Calculated properties

With r2SCAN+rVV10, we obtain for Cd1 S1(10-14) (R3m, No. 160) (outermost layer S, subsurface Cd, from the bulk band edges) a surface electron affinity of 4.41 eV. Measurements on Cd1 S1 (P63mc) find a surface electron affinity of 4.8 eV (single crystal, photoemission). With hybrid DFT (HSE06), we obtain for B4 Fe3 La1 O12(11-23) (R32, No. 155) (outermost layer 2 O (out of 3 O), subsurface B, half a layer of Fe, O, half a layer of O, Fe, half a layer of B, O (out of LaO), half a layer of O and 3 O, from the bulk band edges) a surface electron affinity of 4.04 eV. Calculations on Br1 Ca2 N1(0001) (R-3m, No. 166) (outermost layer half a layer of Br, subsurface Ca, from the bulk band edges) with DFT (r2SCAN) yield a surface electron affinity of 2.95 eV. Calculations on Mg1 Pb2 S1 Se2(100) (Imm2, No. 44) (10.2 Å thick) with hybrid DFT (HSE06) yield a surface electron affinity of 3.71 eV. With r2SCAN+rVV10, we obtain for CdC6O4Cl2·3H2O(011) (C2/c, No. 15) (outermost layer O (out of OH), subsurface H (out of OH) and Cl, from the bulk band edges) a surface electron affinity of 5.22 eV. Calculations on scheelite-type ZrGeO4(101) (outermost layer ZrO, subsurface O, from the bulk band edges) with DFT (r2SCAN) yield a surface electron affinity of 2.19 eV. Calculations on the (111) surface of K2Te (Fm-3m) (ending in K over Te, from the bulk band edges) with r2SCAN+rVV10 yield a surface electron affinity of 1.23 eV. Calculations on Ba1 Se3(001) (P-42_1m, No. 113) (outermost layer 2 Se, subsurface Se, from the bulk band edges) with r2SCAN+rVV10 yield a surface electron affinity of 4.74 eV. Calculations on rhombohedral LaFeO3(10-11) (R-3c, No. 167) (outermost layer half a layer of LaO, subsurface O, from the bulk band edges) with hybrid DFT (HSE06) yield a surface electron affinity of 1.71 eV. With DFT-LDA, we obtain for the (11-20) surface of CsTlTe (P3m1) (14.9 Å film) a surface electron affinity of 2.27 eV. With DFT (r2SCAN), we obtain for ordered HgSn0.5Si0.5P2(001) (I-4, No. 82) (outermost layer half a layer of P, subsurface HgSn, from the bulk band edges) a surface electron affinity of 4.45 eV. With rSCAN, we obtain for a freestanding sheet of ordered TiS0.5Se1.5 (constrained to the Sn2SSe3 lattice) (remark: doubtful: the cells may differ in a second way, such as a distortion that only some of them made, so their differences needn't come from the stated change) an electron affinity of 5.54 eV. With hybrid DFT (HSE06), we obtain for Cu1 Se2 Y1(100) (C2/m, No. 12) (outermost layer Cu, subsurface Se, from the bulk band edges) a surface electron affinity of 3.67 eV. With hybrid DFT (HSE06), we obtain for a (001) slab of alpha-PbAlO(BO3) (outermost layer O, subsurface Pb, B, 2 O, O and 2 Al, from the bulk band edges) a surface electron affinity of 3.64 eV. Calculations on the (111) surface of Zn2Ti3O8 (C2/m) (ending in O over O and Ti, from the bulk band edges) with hybrid DFT (HSE06) yield a surface electron affinity of 4.18 eV. With DFT (r2SCAN), we obtain for ordered In0.5Al0.5P(112) (P-4m2, No. 115) (outermost layer P, subsurface InAl, from the bulk band edges) a surface electron affinity of 3.67 eV. Calculations on Pt2 Sc1 Sn2 V1(001) (Pmn2_1, No. 31) (outermost layer Pt, subsurface ScVSn2, from the bulk band edges) with hybrid DFT (HSE06) yield a surface electron affinity of 3.92 eV. Calculations on Ge1 S1 Se1(100) (P2_1/c, No. 14) (outermost layer SeS, subsurface Ge, from the bulk band edges) with hybrid DFT (HSE06) yield a surface electron affinity of 3.91 eV. Calculations on Al1 Bi1 O3(11-20) (R3m, No. 160) (outermost layer O, subsurface BiAlO, from the bulk band edges) with DFT (r2SCAN) yield a surface electron affinity of 3.14 eV. Calculations on B1 F5 Mg1(010) (C2/c, No. 15) (outermost layer 2 F, subsurface B, from the bulk band edges) with DFT (r2SCAN) yield a surface electron affinity of 1.95 eV. With DFT (r2SCAN), we obtain for β-K2CrO4(010) (outermost layer O, subsurface K2CrO2, from the bulk band edges) a surface electron affinity of 3.51 eV. Calculations on wollastonite-type CaGeO3(001) (outermost layer O, subsurface Ca and GeO, from the bulk band edges) with DFT (r2SCAN) yield a surface electron affinity of 2.30 eV. With r2SCAN+rVV10, we obtain for ordered Cd0.25Zn0.75Se(001) (Amm2, No. 38) (outermost layer half a layer of Zn, subsurface Se, from the bulk band edges) a surface electron affinity of 4.17 eV. With HSE12, we obtain for the (11-20) surface of RbLiSnCl6 (P312) (6.5 Å film) a surface electron affinity of 3.85 eV. Calculations on a (10-11) slab of alpha-hexacelsian (BaAl2Si2O8) (outermost layer AlO, subsurface O, from the bulk band edges) with DFT (r2SCAN) yield a surface electron affinity of 2.25 eV. With mTASK, we obtain for Al1 Au1 S2(001) (C2/c, No. 15) (5.8 Å thick) a surface electron affinity of 2.43 eV. Calculations on Ca1 F5 Mn1(11-2) (C2/c, No. 15) (outermost layer F, subsurface F and F, from the bulk band edges) with r2SCAN+U yield a surface electron affinity of 5.42 eV. Calculations on Al2 O4 Sr1(100) (C2, No. 5) (outermost layer Sr, subsurface 2 O, from the bulk band edges) with DFT (r2SCAN) yield a surface electron affinity of 0.78 eV. Calculations on cubic Be3N2(110) (outermost layer Be6N4, subsurface Be2N, from the bulk band edges) with DFT (r2SCAN) yield a surface electron affinity of 1.37 eV. Calculations on Cd2 Te3 Zn1(100) (C2, No. 5) (6.7 Å thick) with DFT (PBEsol) yield a surface electron affinity of 3.70 eV. With hybrid DFT (HSE06), we obtain for MgAgAs-type ErPtSb(311) (outermost layer Er, subsurface Sb, from the bulk band edges) (remark: 4f levels left out) a surface electron affinity of 2.31 eV. With DFT (r2SCAN), we obtain for the (120) surface of YBO2Te (Cmc21) (ending in Te (out of YTe) over O, B, Y (out of YTe) and O, from the bulk band edges) a surface electron affinity of 3.69 eV.